First-principles data

In experiments on undoped SrSnO3 (Pnma), the band gap is 4.16 eV. At the HSE level, the neutral point defect v_O (site 2 of 4) in strontium tin oxide (SrSnO3) (space group C222_1) (40-atom host supercell) shows a theoretical largest energy gap near the Fermi level of 1.519 eV and a theoretical energy of the lowest unoccupied state relative to the highest occupied state of 1.519 eV.
At the HSE06+D3(BJ) level, the neutral point defect Cl_i in Cl1 H1 S1 Zr1 (space group R3m) (28-atom host supercell) shows a theoretical largest energy gap near the Fermi level of 2.759 eV and a theoretical energy of the lowest unoccupied state relative to the highest occupied state of 0.000 eV.
Measurements on Cu2CdGeSe4 (I-42m) find a band gap of 1.2 eV (tetragonal stannite, single crystal, 300 K, optical absorption). According to TPSSh, stannite copper cadmium germanium selenide (space group I-42m) has a theoretical largest energy gap near the Fermi level of 0.613 eV and a theoretical energy of the lowest unoccupied state relative to the highest occupied state of 0.613 eV.
At the HSE level, disodium tellurite (Na2TeO3) (space group P2_1/c) shows a theoretical largest energy gap near the Fermi level of 4.539 eV and a theoretical energy of the lowest unoccupied state relative to the highest occupied state of 4.539 eV.
According to BLYP+U, Bi2 O9 Si3 (space group P6_3/m) has a theoretical largest energy gap near the Fermi level of 3.871 eV and a theoretical energy of the lowest unoccupied state relative to the highest occupied state of 3.871 eV.
According to HSE, the point defect La_Sr in Li1 P1 Sr1 (space group P-6m2) (1 out of 8) has a theoretical largest energy gap near the Fermi level of 1.053 eV, a theoretical energy of the lowest unoccupied state relative to the highest occupied state of 0.000 eV, a M_tot per cell of 1 Bohr magnetons and a maximum atom-resolved spin moment of 0.090 Bohr magnetons.
When GaTaO4 (P2/c) is measured, the band gap is 4.61 eV (powder, diffuse reflectance). At the DFT-LDA level, wolframite-type gallium orthotantalate (space group P2/c) shows a theoretical largest energy gap near the Fermi level of 3.429 eV and a theoretical energy of the lowest unoccupied state relative to the highest occupied state of 3.429 eV.
Measurements on undoped ZnSnO3 (R-3) find a band gap of 3.7 eV (powder, optical absorption). At the PBEsol+U level, the point defect Nb_Sn in ilmenite-type zinc tin trioxide (space group R-3) (1 out of 8) shows a theoretical largest energy gap near the Fermi level of 1.371 eV and a theoretical energy of the lowest unoccupied state relative to the highest occupied state of 0.000 eV.
According to HSE, the point defect Li_Na in sodium hexafluorobismuthate (NaBiF6) (space group R-3) (1 out of 4) has a theoretical largest energy gap near the Fermi level of 5.348 eV and a theoretical energy of the lowest unoccupied state relative to the highest occupied state of 5.289 eV.
According to HSE06+D3(BJ), Cl substituting for Se (site 4 of 6) in HfZr3Se6Te2 (space group Cm) (1 in 24) has a theoretical largest energy gap near the Fermi level of 0.331 eV and a theoretical energy of the lowest unoccupied state relative to the highest occupied state of 0.000 eV.
At the HSE level, a neutral O vacancy (next to 2 La and 2 Lu) in LaY2Lu3O9 (space group Cm) (30-atom cell) shows a theoretical largest energy gap near the Fermi level of 3.454 eV and a theoretical energy of the lowest unoccupied state relative to the highest occupied state of 1.320 eV.
At the PBE0 level, the point defect Rb_Sr in Ba2 O6 Sr1 Te1 (space group R-3) (1 out of 4) shows a theoretical largest energy gap near the Fermi level of 4.754 eV, a M_tot per cell of 1 Bohr magnetons and a maximum atom-resolved spin moment of 0.084 Bohr magnetons.
At the r²SCAN level, Ga8P7As (space group Fmm2) shows a theoretical largest energy gap near the Fermi level of 1.802 eV and a theoretical energy of the lowest unoccupied state relative to the highest occupied state of 1.802 eV.
According to HLE17, the point defect Hf_In in delafossite copper indium oxide (space group R-3m) (1 out of 7) has a theoretical largest energy gap near the Fermi level of 0.880 eV and a theoretical energy of the lowest unoccupied state relative to the highest occupied state of 0.000 eV.
According to r2SCAN+D3(BJ)-ATM, Cd substituting for In in MgAg2InF7 (space group Imma) (1 in 4) has a theoretical largest energy gap near the Fermi level of 1.971 eV and a theoretical energy of the lowest unoccupied state relative to the highest occupied state of 0.000 eV.
According to r²SCAN, P substituting for S (site 1 of 3) in LiBa2AlS4 (space group P21/m) (1 in 16) has a theoretical largest energy gap near the Fermi level of 1.185 eV and a theoretical energy of the lowest unoccupied state relative to the highest occupied state of 0.849 eV.